## CaS<sub>2</sub>Sn (space group P4/mmm, #123)
r²SCAN results
remark: without LO-TO splitting
highest zone-center phonon: 229 cm⁻¹

## cubic calcium hexafluorozirconate (space group Fm-3m, #225), +1.6% equibiaxial strain in (001)
GGA-PBEsol results
remark: without LO-TO splitting
highest zone-center phonon: 604 cm⁻¹
lab value: unstrained CaZrF6 (Fm-3m): highest zone-centre phonon = 637 cm⁻¹ (powder, 295 K, micro-Raman)

## AuPt<sub>2</sub>Zn<sub>3</sub> (space group P4/mmm, #123), P = 1.5 GPa
GGA-PBEsol results
remark: without LO-TO splitting
highest zone-center phonon: 217 cm⁻¹

## Cd<sub>2</sub>Hg<sub>2</sub>SSe<sub>2</sub>Te (space group Amm2, #38)
PET-OMat-S (machine-learned potential) results
remark: without LO-TO splitting
highest zone-center phonon: 236 cm⁻¹

## BeCdTe<sub>3</sub>Zn (space group Cc, #9)
HSE results
remark: without LO-TO splitting
highest zone-center phonon: 446 cm⁻¹

## silicon-III, P = 2 GPa
WC results
remark: without LO-TO splitting
highest zone-center phonon: 479 cm⁻¹
lab value: Si (diamond, Fd-3m) at ambient pressure: highest zone-centre phonon = 520.2 cm⁻¹ (single crystal, 298 K, Raman scattering)

## K2NiCl4 (space group P4/mmm)
PET-OMAD-S (machine-learned potential) results
remark: without LO-TO splitting
highest zone-center phonon: 365 cm⁻¹

## PdP2O7 (space group P21/c)
r²SCAN results
remark: without LO-TO splitting
highest zone-center phonon: 1173 cm⁻¹